Compound, Space group, measured, Method, Result
RbLi2CeBr6, No. 148, -, hybrid DFT (HSE06), sizes of the largest moments within atomic spheres (Ce) 0.99 μB
Zn4MnO5, No. 156, -, hybrid DFT (HSE06), sizes of the largest moments within atomic spheres (Mn) 3.98 μB
Bi17W3O33, No. 1, -, hybrid DFT (HSE06), sizes of the largest moments within atomic spheres (W) 0.33 μB
Cs2Ni(NO3)4, P-1, -, hybrid DFT (HSE06), sizes of the largest moments within atomic spheres (Ni) 1.71 μB
Ca3Hf3TaN8, No. 166, -, hybrid DFT (HSE06), sizes of the largest moments within atomic spheres (N) 0.16 μB
PbYb2Se4, Pnma, -, hybrid DFT (HSE06), sizes of the largest moments within atomic spheres (Yb) 0.96 μB
CrVO4, No. 4, "CrVO4 (Cmcm): ordered moment 2.1 μB (powder, for Cr, 4.2 K, low-resolution neutron diffraction)", hybrid DFT (HSE06), sizes of the largest moments within atomic spheres (Cr) 2.40 μB; sizes of the largest moments within atomic spheres (V) 0.11 μB
K2MgMnF6, Fm-3m, -, hybrid DFT (HSE06), sizes of the largest moments within atomic spheres (Mn) 4.26 μB
Bi2CuMnO6, No. 5, -, hybrid DFT (HSE06), sizes of the largest moments within atomic spheres (Mn) 2.68 μB; sizes of the largest moments within atomic spheres (Cu) 0.73 μB
Ag3ClF4, Cc, -, hybrid DFT (HSE06), sizes of the largest moments within atomic spheres (Ag) 0.54 μB; sizes of the largest moments within atomic spheres (F) 0.15 μB; sizes of the largest moments within atomic spheres (Cl) 0.15 μB
V2O3F, No. 63, -, hybrid DFT (HSE06), sizes of the largest moments within atomic spheres (V) 1.48 μB
MnAlBr5, No. 15, -, hybrid DFT (HSE06), sizes of the largest moments within atomic spheres (Mn) 4.51 μB
ZrTi3Se6, No. 148, -, hybrid DFT (HSE06), sizes of the largest moments within atomic spheres (Ti) 1.12 μB